Computed values

With HSEsol+SOC, we obtain for V6ZnSb [Pm-3] a density of states within about 0.2 eV of the Fermi level of 1.049 states/eV per atom.

With r²SCAN, we obtain for ZnPtTaO6 [P42nm, tetragonal] a net moment of 0.1 μB/atom.

Calculations on InGaTe [P3m1, trigonal] (+2% uniaxial strain along [0001], other dimensions held) with r²SCAN yield a mean distance to the nearest neighbour of 2.955 Å, a shortest distance from In to its first shell of neighbours of 3.035 Å and a longest distance from In to its first shell of neighbours of 3.177 Å.

Calculations on Sr2Ni3CuGe4 [P-4m2, tetragonal] with r²SCAN yield a states at the Fermi level of 0.50 per eV per atom.

Calculations on In2AlP3 [I-4m2, tetragonal] with r2SCAN + spin-orbit coupling yield a undoped Seebeck coefficient (900 K) of -340 μV/K.

With r2SCAN+rVV10, we obtain for I4/mmm Ca4Sb2O(001) on Cm AlGa3N4(010) [wurtzite (11-20)] a work of separation of 0.91 J/m², a shortest distance across of 2.36 Å and an interface dipole of -0.59 eV.

With r²SCAN, we obtain for lanthanum tungsten nitride [Ama2, orthorhombic] a bulk modulus of 92 GPa.

With r²SCAN, we obtain for MgIn2F8 [C2/m] an electron Frohlich coupling of 3.42, an electron polaron binding of 184 meV, an electron polaron mass of 1.1 m_e and a mean longitudinal polar phonon of 51 meV.

Calculations on BaAs2F8 [C2/m] with r2SCAN+rVV10 yield a hole density of states mass of 5.9 m_e, an effective density of valence states at 300 K of 3.6e+20 per cm³ and a distance to the next valence band of 0.18 eV.

Calculations on C30H24N4 [P-1, triclinic] with r2SCAN+rVV10 yield an energy above hull of 177 meV/atom, a cohesive energy of 5.27 eV/atom and a density of 1.33 g/cm³.

With r2SCAN + spin-orbit coupling, we obtain for holes in C16H16CdO10S [C2] (remark: The holes are so heavy that they may hop rather than move in bands, which the calculation assumes) a Seebeck coefficient at 300 K (doping 1e+18 per cm³) of 722 μV/K, a Seebeck coefficient at 300 K (doping 1e+19 per cm³) of 524 μV/K, a Seebeck coefficient at 300 K (doping 1e+20 per cm³) of 324 μV/K and a Seebeck coefficient at 300 K (doping 1e+21 per cm³) of 110 μV/K.

With r²SCAN, we obtain for Sr3Zn3Ga8 [Immm, orthorhombic] a plasma frequency of 3.94 eV, a rms Fermi velocity of 7.09 ×10⁵ m/s, a resistivity times mean free path of 23.8 ×10⁻¹⁶ Ω m², a lowest plasma frequency of 2.99 eV, a highest plasma frequency of 4.57 eV and a resistivity times mean free path along best axis of 19.5 ×10⁻¹⁶ Ω m².

Calculations on Ca3Ga2Sb4 [C2/c, monoclinic] with r2SCAN+rVV10 shifted to the HSE06 gap yield a refractive index at long wavelengths of 3.54, an electronic permittivity of 12.6, a refractive index at 589 nm of 4.65, a birefringence at long wavelengths of 0.285, a birefringence at 589 nm of 1.127 and an onset of direct absorption at 1 per μm of 1.28 eV.

Calculations on a Cu-site vacancy in CuSi2P3 [Cc, monoclinic] (in the growth that favours it most) with r2SCAN with HSE06 band edges yield a formation energy with Fermi level in mid gap of 0.64 eV.

With HSE, we obtain for Li2CuNbS4 [Pmn21, orthorhombic] a calculated band gap of 2.5 eV.

With HSE, we obtain for a N substitutional on B in CaPt3B [P-6m2, hexagonal] (1 in 6) a density of states within about 0.4 eV of the Fermi level of 0.229 states/eV per atom.

With r²SCAN, we obtain for Cu2ZnSiTe2Se2 [C2, monoclinic] (remark: without LO-TO splitting) a top optical phonon of 378 cm-1.

With r²SCAN, we obtain for Cs3NbF8 [P63mc, hexagonal] a quadrupole coupling size (Nb) of 38.2 MHz and a highest NQR line (Nb) of 6.36 MHz.

Calculations on C22H26Cd2N8O18 [P-1, triclinic] with r2SCAN+rVV10 yield an electron density of states mass of 7.8 m_e, an effective density of conduction states at 300 K of 5.5e+20 per cm³, a distance to the next conduction band of 0.30 eV, a hole mass of 20 m_e, a hole density of states mass of 11 m_e and an effective density of valence states at 300 K of 9.2e+20 per cm³.

Calculations on NaAgSnI4 [Imma] with r2SCAN+rVV10 yield a field gradient Vzz (Na) of 0.29 ×10²¹ V/m², a field gradient's asymmetry (Na) of 0.39, a quadrupole coupling size (Na) of 0.721 MHz, a highest NQR line (Na) of 0.369 MHz, a field gradient Vzz (Ag) of -2.67 ×10²¹ V/m² and a field gradient's asymmetry (Ag) of 0.73.

With r2SCAN + spin-orbit coupling, we obtain for holes in ordered Mg0.75Cd0.25Se [P-43m, cubic] a Seebeck coefficient at 300 K (doping 1e+18 per cm³) of 588 μV/K, a Seebeck coefficient at 300 K (doping 1e+19 per cm³) of 391 μV/K, a Seebeck coefficient at 300 K (doping 1e+20 per cm³) of 204 μV/K and a Seebeck coefficient at 300 K (doping 1e+21 per cm³) of 74 μV/K.

Calculations on a neutral Sb vacancy in RbSbSe2 [C2/c] (Sb-rich) with r2SCAN+rVV10 yield a defect formation energy of 2.1 eV.

Calculations on a Pt substitutional on Ni (8-fold site) in Ti3Ni4 [R-3, rhombohedral] (1 in 16) with SOGGA11 (remark: doubtful: it includes the strain energy of another functional's geometry) yield a substitution energy of -1.2 eV.

With r²SCAN, we obtain for lithium barium fluoride [Pm-3m, cubic] a shear modulus of 49.2 GPa, a Young's modulus of 123 GPa, a Poisson ratio of 0.24, a density of 5.29 g/cm³, a hydrostatic bulk modulus of 80.1 GPa and a universal anisotropy index of 0.02. In experiments on it, the shear modulus is 45.9 GPa (Voigt average of measured elastic constants), the Poisson's ratio is 0.244 (cubic, 293 K, Hill average of single-crystal elastic constants, ultrasonic pulse), the density is 5.237 g/cm³ (single crystal, 293 K, X-ray density) and the bulk modulus is 74.24 GPa (cubic, 293 K, adiabatic, from single-crystal elastic constants, ultrasonic pulse).